DFT results

Q: What does SevenNet-0 (machine-learned potential) give for In₂MgN (P6₃/mmc, no. 194) (remark: without LO-TO splitting)?
A: The maximum zone-center phonon frequency (no LO-TO splitting) is 123 cm^-1.

Task: estimate the r²SCAN result for substitutional C on the Si site complexed with substitutional C on the Si site in alpha-quartz SiO₂ (remark: C_Si–C_Si(0) may not be converged).
Answer: (+/0) charge transition level above the VBM 1.81 eV

Task: estimate the r²SCAN+rVV10 result for MgLa₅Te₈ (I-4, no. 82).
Answer: centroid of the occupied Te 5p PDOS (E_F = 0) -3.74 eV

Q: What does r²SCAN give for Ta₂Sr₃O₇ (I4/mmm, no. 139)?
A: The Ta–O nearest-neighbor distance is 2.01 angstrom and the Sr–O nearest-neighbor distance is 2.42 angstrom.

Q: What does HISS give for ZnAgAu₂ (P4/mmm, no. 123) (P = 6 GPa)?
A: The lowest zone-center optical phonon frequency (negative if imaginary) is 75.73 cm^-1.

Q: What does r²SCAN give for ZnCsPO₄ (Pna2₁, no. 33)?
A: The absolute value of eQV_zz/h at the zinc nucleus is 5.38 MHz, the maximum zinc nuclear quadrupole resonance (NQR) frequency is 1.54 MHz, the electric field gradient V_zz at P is 0.27 ×10²¹ V/m² and the (V_xx − V_yy)/V_zz at the P site is 0.88.

Q: What does PBEsol give for LuBa₂AsO₆ (Fm-3m, no. 225)?
A: The bulk modulus B_0 is 155 GPa.

Q: What does PBEsol+DMFT give for MoTiS₄ (Pm, no. 6)?
A: The maximum long-time d-shell magnetic moment in the paramagnetic phase is 0.261 Bohr magnetons, the largest instantaneous d-electron local moment is 1.760 Bohr magnetons and the ratio of the quasiparticle effective mass to the band mass is 1.146.

Task: estimate the PBEsol result for Sc₃C₂ (P-3m1, no. 164) (P = 15 GPa).
Answer: V/N 12.9 Å³/atom

Q: What does r²SCAN+rVV10 with HSE06 band edges give for substitutional Ce on the Bi site in Bi₃B₅O₁₂ (Pnma, no. 62) (on the 8d position, fractional coordinates 0.01, 0.51, 0.6)?
A: The number of unpaired spins in charge state +1 is 0.00, the number of unpaired spins in charge state 0 is 1 and the number of unpaired spins in charge state -1 is 2.

Task: estimate the r²SCAN result for cubic Cu₃N (remark: without LO-TO splitting).
Answer: maximum zone-center phonon frequency (no LO-TO splitting) 669 cm^-1
When Cu3N (cubic anti-ReO3, Pm-3m) is measured, the highest zone-centre phonon is 629.1 cm⁻¹ (film, FTIR reflectivity and transmissivity).

Q: What does r²SCAN+rVV10 give for an anti-PbCl2-type Cs₂S(100)/cubic Mg₂Sn(110) stack?
A: The work of separation W_sep is 0.18 J/m², the shortest film–substrate distance is 3.86 angstrom and the potential step due to the interface dipole is -1.24 eV.

Task: estimate the r²SCAN result for InIr₂Mg₄Ge (P-6m2, no. 187).
Answer: wavelength of the reflectance dip 740 nm and reflectivity at the dip 49 %

Task: estimate the r²SCAN + SOC result for Cd5Te4Se (P3m1) (remark: The undoped crystal's own electrons and holes change the coefficient by 10 μV/K or more up to 10¹⁹ per cm³ at 900 K, and the second set's often at heavier doping and lower temperature too. Those values hang on the gap, and on giving electrons and holes the same relaxation time. r2SCAN usually makes a gap too narrow. HSE06 gives these bands a gap of 0.89 eV).
Answer: intrinsic Seebeck coefficient at 300 K -475 μV/K, intrinsic Seebeck coefficient at 600 K -298 μV/K and intrinsic Seebeck coefficient at 900 K -209 μV/K

Task: estimate the r²SCAN result for Zn₄Pt₃MgSr₂ (P-4m2, no. 115).
Answer: ΔH_f -0.65 eV/atom

Task: estimate the r²SCAN result for SrAg2Al (R-3m).
Answer: Ag 4d orbital occupancy per atom 9.8, centroid of the occupied Ag 4d PDOS (E_F = 0) -5.30 eV, Al 3p orbital occupancy per atom 3.0 and centroid of the occupied Al 3p PDOS (E_F = 0) -2.17 eV